Cs2HfF6 (P-3m1, 9 atoms per cell, diffraction) | measured | unit cell volume 177 Å³
Ba3Zr2S7 (n=2 Ruddlesden-Popper, tetragonal, P42/mnm, 48 atoms per cell, single crystal, 100 K, single-crystal X-ray diffraction) | measured | unit cell volume 1270 Å³
Ga3K (I-4m2, 24 atoms per cell, in alloy with 20 at% K) | measured | unit cell volume 582 Å³
CaRuO3 (Pnma, 20 atoms per cell, diffraction) | measured | unit cell volume 226 Å³